antiperovskite Sc₃InN by r2SCAN -> V/N 18 Å³/atom [observed: volume 17.60 Å³/atom (diffraction)]
Tl₂Zn₃SeS₄ (space group R3m) by r2SCAN+rVV10 -> V/N 22 Å³/atom
Sr₂VSb₃O₁₂ (space group P2), spin polarization neglected by r2SCAN+U -> V/N 14 Å³/atom
RuCoSi4 (space group P4/mmm) by LDA -> V/N 13 Å³/atom
AcAlO₃ (space group Pm3̄m) by r2SCAN -> V/N 12 Å³/atom
RbCN (space group Pmmn) by r2SCAN -> V/N 26 Å³/atom
AuCu3-type YIn₃ (space group Pm3̄m), under an applied pressure of 6 GPa by PBE -> V/N 23 Å³/atom [observed: YIn3 (Pm-3m) at ambient pressure: volume 24.33 Å³/atom (diffraction)]
NaI (space group Fm-3m), at 2 GPa by PBEsol -> V/N 30 Å³/atom [observed: NaI (Fm-3m) at ambient pressure: volume 33.90 Å³/atom (diffraction)]
AlSb, under an applied pressure of 2 GPa by PBE+SOC -> V/N 29 Å³/atom [observed: AlSb (F-43m) at ambient pressure: volume 28.86 Å³/atom (diffraction)]
LiBC (space group P63/mmc), at 12 GPa by r2SCAN -> V/N 7 Å³/atom
TaSiC₂ (space group P3m1) by PET-OMAD-S (machine-learned potential) -> V/N 12 Å³/atom
CuZn2AlS4 (space group I-4) by HSE06 -> V/N 19 Å³/atom
face-centered cubic Li by PBE -> V/N 20 Å³/atom [observed: volume 21.35 Å³/atom (diffraction)]
Cs₂LiInCl₆ (space group Fm3̄m) by r2SCAN -> V/N 28 Å³/atom [observed: Cs2LiInCl6 (R-3m): volume 28.02 Å³/atom (diffraction)]
Cs2Ga2I3Br3 (space group R3m) by r2SCAN+rVV10 -> V/N 43 Å³/atom
Ti₃Ta₂Al₁₅ (space group Fmmm) by PBE -> V/N 16 Å³/atom
Lu₂MnS₄ thiospinel by PBE -> V/N 23 Å³/atom [observed: volume 23.26 Å³/atom (diffraction)]
hcp Hf, under an applied pressure of 2 GPa by CHGNet 0.3.0 (machine-learned potential) -> V/N 22 Å³/atom [observed: Hf (P63/mmc) at ambient pressure: volume 22.38 Å³/atom (diffraction)]
Na₂In (space group Cmcm) by r2SCAN+rVV10 -> V/N 27 Å³/atom
AuCu3-type Pt₃Lu by PBEsol -> V/N 16 Å³/atom [observed: volume 16.33 Å³/atom (diffraction)]
NiIr3 (space group P4/mmm) by LDA -> V/N 13 Å³/atom
ReB₆ (space group P6̄m2) by PBEsol -> V/N 8 Å³/atom
Ag₃In (space group P3̄m1) by CHGNet 0.3.0 (machine-learned potential) -> V/N 20 Å³/atom [observed: Ag3In (Pm-3m): volume 17.79 Å³/atom (diffraction)]
NiCo2FeSe8 (space group P-1) by r2SCAN+rVV10 -> V/N 17 Å³/atom
Li₃P (space group Fm3̄m) by revPBE+D3(BJ)+SOC -> V/N 11 Å³/atom [observed: Li3P (P63/mmc): volume 14.63 Å³/atom (167 K, diffraction)]
CdTlSb (space group P6₃/mmc) by r2SCAN+rVV10 -> V/N 30 Å³/atom [observed: CdTlSb (Pnma): volume 28.34 Å³/atom (diffraction)]
InF3 (space group R-3c) by r2SCAN -> V/N 15 Å³/atom [observed: volume 15.19 Å³/atom (diffraction)]
rock-salt SnSb (space group Fm3̄m) by PBEsol -> V/N 28 Å³/atom [observed: volume 28.79 Å³/atom (diffraction)]
BaSF (space group C2/m) by r2SCAN -> V/N 23 Å³/atom [observed: volume 22.68 Å³/atom (293 K, diffraction)]
PbBiVO₅ (space group C2/m) by r2SCAN -> V/N 15 Å³/atom
c-BN by r2SCAN -> V/N 6 Å³/atom [observed: volume 5.91 Å³/atom (diffraction)]
ScCuP₂ (space group P2₁/m) by r2SCAN -> V/N 15 Å³/atom